DFT results

* monoclinic MgAu$_3$Al$_5$ in C2/c, No. 15: ab initio molecular dynamics (r2SCAN, at a learned potential's melting point) enthalpy of fusion from ab initio molecular dynamics 234.0 kJ/mol, solid-to-liquid volumetric change at the melting point 1.4 %, volume of the solid at the calculated melting point from ab initio molecular dynamics 19.46 Å³/atom, density ρ in the molten state at the predicted melting temperature (ab initio MD) 7.02 g/cc, electronic DOS at E$_F$ of the melt from ab initio molecular dynamics at the calculated melting temperature 0.35 per eV and atom
* BiSb3Se6 in P21/m: r2SCAN+rVV10 phonon entropy at 50 K 87 J/(mol K), phonon entropy at 100 K 201 J/(mol K), phonon entropy at 200 K 353 J/(mol K), phonon entropy at 298 K 449 J/(mol K), phonon entropy at 600 K 620 J/(mol K), phonon entropy at 1000 K 747 J/(mol K)
* tetragonal Sr$_5$Sn$_3$ in I4/mcm, No. 140: ab initio molecular dynamics (r2SCAN, at a learned potential's melting point) enthalpy of fusion from ab initio molecular dynamics 152.0 kJ/mol, solid-to-liquid volumetric change at the melting point 7.3 %, volume of the solid at the calculated melting point from ab initio molecular dynamics 41.03 Å³/atom, density ρ in the molten state at the predicted melting temperature (ab initio MD) 3.74 g/cc, average atomic diffusion coefficient in the melt at the calculated melting point (AIMD) 2.0 10⁻⁵ cm²/s, electronic DOS at E$_F$ of the melt from ab initio molecular dynamics at the calculated melting temperature 0.47 per eV and atom
* loellingite FeAs$_2$, under an applied pressure of 8 GPa: PBEsol minimum optical phonon frequency ω$_{min}$ at the Γ point (imaginary modes negative) 133.1 1/cm, linear CTE α$_{avg}$ (300 K) 6.031 10⁻⁶/K, mean Gruneisen parameter ⟨γ⟩ (300 K) 1.351, constant-pressure heat capacity at room temperature 66.72 J/(mol K), S_298.15 71.85 J/(mol K) [observed: FeAs2 (Pnnm) at ambient pressure: standard entropy = 80.1 J/(mol K) (298.15 K, evaluated compilation); FeAs2 (löllingite, Pnnm) at ambient pressure: heat capacity = 74.4 J/(mol K) (natural mineral)]
* triclinic AgFeV$_2$O$_7$ in P$\bar{1}$, No. 2: r2SCAN+U phonon entropy at 50 K 25 J/(mol K), phonon entropy at 100 K 75 J/(mol K), phonon entropy at 200 K 169 J/(mol K), phonon entropy at 298 K 245 J/(mol K), phonon entropy at 600 K 407 J/(mol K), phonon entropy at 1000 K 539 J/(mol K)
* melt-quenched amorphous B$_{0.69}$Si$_{0.23}$Ca$_{0.08}$O$_{1.575}$: r2SCAN+rVV10 (remark: a learned potential made the glass) phonon entropy at room temperature 1.66 k_B per atom, zero point energy E$_{ZP}$ 120 meV atom⁻¹
* monoclinic CaMoF$_5$ in C2/c, No. 15: r2SCAN+U phonon entropy at 50 K 17.5 J/(mol K), phonon entropy at 100 K 56.7 J/(mol K), phonon entropy at 200 K 129.5 J/(mol K), phonon entropy at 298 K 185.5 J/(mol K), phonon entropy at 600 K 296.8 J/(mol K), phonon entropy at 1000 K 383.6 J/(mol K)
* tetragonal MgRh$_4$Zn$_2$Sn in P4/mmm, No. 123: r2SCAN E$_{hull}$ 13 meV atom⁻¹, cohesive energy E$_c$ 4.26 eV/atom, DOS at the Fermi level 0.30 per eV per atom, bare electronic specific heat coefficient γ 5.68 mJ/(mol K²), density 9.88 g/cc, DFT+SOC formation energy -0.552 eV/atom